Simulation summary

[r2SCAN] antiperovskite AlSc3C (space group #221): ΔHf = -0.7 eV per atom
[r2SCAN+rVV10] GaSiS (space group R-3m): ΔHf = -0.5 eV per atom
[r2SCAN] HfWO4 (space group P21/c): ΔHf = -2.8 eV per atom
[PET-OMat-S (machine-learned potential)] Y-Ga compound YGa6 (space group #221): ΔHf = 0.5 eV per atom
[PET-MAD-S 1.6 (machine-learned potential)] WSiAs (space group #129): ΔHf = -0.1 eV per atom
[PBE] NpCuPO (space group P4/nmm): ΔHf = -1.5 eV per atom
[r2SCAN+rVV10] Ge2S3 (space group #9): ΔHf = -0.3 eV per atom
[r2SCAN+rVV10] Mn-Zn-Bi compound Mn3ZnBi4 (space group #194): ΔHf = 0.0 eV per atom
[PBEsol] beta-NaN3, input structure in space group R-3m: ΔHf = -0.2 eV per atom; vs measured: formation enthalpy 21.25 kJ/mol, or 0.05507 eV/atom (thermochemical measurement)
[PET-MAD-S 1.6 (machine-learned potential)] Al2GaP2As (space group #156): ΔHf = -0.6 eV per atom
[r2SCAN] K3NbO4 (potassium niobium oxide) (space group #121): ΔHf = -2.3 eV per atom
[r2SCAN] Mg-Ni compound MgNi3 (space group #139): ΔHf = 0.0 eV per atom